In₂Al₂NP₃ [Amm2, orthorhombic], -3% biaxial strain in the (001) plane | PBEsol (remark: without LO-TO splitting) | highest phonon wavenumber at q = 0 (without LO–TO splitting) 592 cm⁻¹
indium tin oxide InSnO₃ [P-31m, trigonal] | HSE06+D3(BJ) (remark: without LO-TO splitting) | highest phonon wavenumber at q = 0 (without LO–TO splitting) 743 cm⁻¹
SeS₂ [C2, monoclinic] | r2SCAN+rVV10 (remark: without LO-TO splitting) | highest phonon wavenumber at q = 0 (without LO–TO splitting) 438 cm⁻¹
KZn₂BO₃Cl₂ [R32, rhombohedral], +1.5% biaxial strain in the (0001) plane, other dimensions held | PBE0 (remark: without LO-TO splitting) | highest phonon wavenumber at q = 0 (without LO–TO splitting) 1255 cm⁻¹
Sb2TeS2 [R-3m] | r2SCAN+rVV10 (remark: has imaginary modes; without LO-TO splitting) | highest phonon wavenumber at q = 0 (without LO–TO splitting) 262 cm⁻¹
orthorhombic SiS₂ [Ibam, orthorhombic] | LDA (remark: doubtful: it relaxed to a cell whose proportions differ from the given one's by over 8%; without LO-TO splitting) | highest phonon wavenumber at q = 0 (without LO–TO splitting) 622 cm⁻¹; vs experiment: highest zone-centre phonon 630 cm⁻¹ (bulk chain structure of edge-sharing tetrahedra, Raman)
Lu₆TeO₁₂ [R-3, rhombohedral] | r2SCAN (remark: without LO-TO splitting) | highest phonon wavenumber at q = 0 (without LO–TO splitting) 712 cm⁻¹
intermetallic BaAgBi [P6₃/mmc, hexagonal] | r2SCAN+rVV10 (remark: without LO-TO splitting) | highest phonon wavenumber at q = 0 (without LO–TO splitting) 128 cm⁻¹
ordered CuIn₀.₅Al₀.₅O₂ [P2/m, monoclinic] | PBEsol (remark: without LO-TO splitting) | highest phonon wavenumber at q = 0 (without LO–TO splitting) 702 cm⁻¹
Li2VSiO5 [P4/nmm] | r2SCAN+U (remark: without LO-TO splitting) | highest phonon wavenumber at q = 0 (without LO–TO splitting) 1004 cm⁻¹
intermetallic TiNiCo₂ [P4/mmm, tetragonal] | SevenNet-l3i5 (machine-learned potential) (remark: doubtful: it relaxed to a cell whose proportions differ from the given one's by over 8%; without LO-TO splitting) | highest phonon wavenumber at q = 0 (without LO–TO splitting) 286 cm⁻¹
intermetallic Rb₂LiBi [Cmcm, orthorhombic] | PBEsol (remark: without LO-TO splitting) | highest phonon wavenumber at q = 0 (without LO–TO splitting) 407 cm⁻¹
KAuSe₂O₈ [P-1, triclinic] | MACE-MPA-0 (machine-learned potential) (remark: without LO-TO splitting) | highest phonon wavenumber at q = 0 (without LO–TO splitting) 875 cm⁻¹
intermetallic Ti₂TaMo₃ [Cmmm, orthorhombic], +2% uniaxial strain along [100], other dimensions held | HSE06 (remark: without LO-TO splitting) | highest phonon wavenumber at q = 0 (without LO–TO splitting) 251 cm⁻¹
silver copper hafnium selenide AgCu₂HfSe₄ [I-42m, tetragonal] | SevenNet-l3i5 (machine-learned potential) (remark: without LO-TO splitting) | highest phonon wavenumber at q = 0 (without LO–TO splitting) 203 cm⁻¹
rubidium lithium antimonide RbLi₂Sb [Fm-3m, cubic] | HSE06 (remark: without LO-TO splitting) | highest phonon wavenumber at q = 0 (without LO–TO splitting) 226 cm⁻¹
intermetallic Cr₃W₅ [Im-3m, cubic] | HSE06 (remark: without LO-TO splitting) | highest phonon wavenumber at q = 0 (without LO–TO splitting) 319 cm⁻¹
zinc-blende GaSb [F-43m, cubic], +1.5% biaxial strain in the (110) plane | r2SCAN (remark: without LO-TO splitting) | highest phonon wavenumber at q = 0 (without LO–TO splitting) 220 cm⁻¹; vs experiment: GaSb (F-43m): highest zone-centre phonon 226 cm⁻¹ (by Raman scattering, on a bulk sample)
scandium titanium platinum nitride Sc₂TiPtN [P4/mmm, tetragonal] | PBEsol (remark: without LO-TO splitting) | highest phonon wavenumber at q = 0 (without LO–TO splitting) 599 cm⁻¹
CuP₂O₆ [C2/c, monoclinic] | r2SCAN (remark: has imaginary modes; without LO-TO splitting) | highest phonon wavenumber at q = 0 (without LO–TO splitting) 1254 cm⁻¹
AgBiSeS [P6₃mc, hexagonal] | r2SCAN+rVV10 (remark: has imaginary modes; without LO-TO splitting) | highest phonon wavenumber at q = 0 (without LO–TO splitting) 301 cm⁻¹
ordered In₀.₂Al₀.₈P₀.₄As₀.₆ [R3m, rhombohedral] | r2SCAN (remark: without LO-TO splitting) | highest phonon wavenumber at q = 0 (without LO–TO splitting) 442 cm⁻¹
mullite-type GdMn₂O₅ | r2SCAN+U (remark: without LO-TO splitting) | highest phonon wavenumber at q = 0 (without LO–TO splitting) 703 cm⁻¹
intermetallic CuAg₃Al₃ [R3m, rhombohedral] | EAM (force field) (remark: without LO-TO splitting) | highest phonon wavenumber at q = 0 (without LO–TO splitting) 280 cm⁻¹